DFT results

BiAlO3 (Cm) by DFT-r2SCAN => V/N 11.9 A^3/atom
delta-AlO(OH) (Pmn21) by DFT-r2SCAN => V/N 7.0 A^3/atom; vs observed: volume = 7.05 Å³/atom (diffraction)
RbSc13Ti6S32 (P-1) by r2SCAN+rVV10 => G-modulus 26 GPa, Young's modulus E 63 GPa
TiO2(100) (P42/mnm)/CaTe(100) (Fm-3m) by r2SCAN+rVV10 => ideal work of separation 0.80 J/m2, minimum distance across the interface d_min 2.29 angstrom, interfacial dipole energy 0.70 eV